rutile FeF2 (P42/mnm): calculated and measured properties

### Curie-Weiss temperature
| source | value | notes |
|---|---|---|
| r²SCAN+U fit to orders | -73 K | calculated |
| r²SCAN+U | -73 K | calculated |
| expt. | -117 K | rutile, Curie-Weiss fit above about 100 K |
| expt. | -120 K | - |

### C11
| source | value | notes |
|---|---|---|
| optB88-vdW | 115 GPa | calculated |
| MS2 | 119 GPa | calculated |
| vdW-DF3-opt2 | 117 GPa | calculated |
| PBE | 113 GPa | calculated |
| PBEsol | 170 GPa | calculated |
| BEEF-vdW | 108 GPa | calculated |
| LAK | 135 GPa | calculated |
| r²SCAN+D4 | 128 GPa | calculated |
| HSE06 | 123 GPa | calculated |
| optB86b-vdW | 116 GPa | calculated |
| vdW-DF-cx | 115 GPa | calculated |
| PBE0 | 123 GPa | calculated |
| r2SCAN | 122 GPa | calculated |
| revTPSS | 114 GPa | calculated |
| expt. | 126.5 GPa | 1.5 K |
| expt. | 121.1 GPa | 298 K |

### C13
| source | value | notes |
|---|---|---|
| PBE+U | 75.1 GPa | calculated |
| MS2 | 91.7 GPa | calculated |
| PBEsol | 75.2 GPa | calculated |
| vdW-DF3-opt2 | 88.1 GPa | calculated |
| r²SCAN+D4 | 97.2 GPa | calculated |
| HSE06 | 85.7 GPa | calculated |
| rVV10 | 87.9 GPa | calculated |
| r2SCAN | 90.8 GPa | calculated |
| rev-vdW-DF2 | 85.6 GPa | calculated |
| optB88-vdW | 86.7 GPa | calculated |
| RPBE | 65.4 GPa | calculated |
| PBE0 | 86.6 GPa | calculated |
| PBE | 79.7 GPa | calculated |
| vdW-DF-cx | 87.7 GPa | calculated |
| expt. | 93.04 GPa | 1.5 K |
| expt. | 88.81 GPa | 298 K |
| expt. | 93 GPa | at 1.5 K |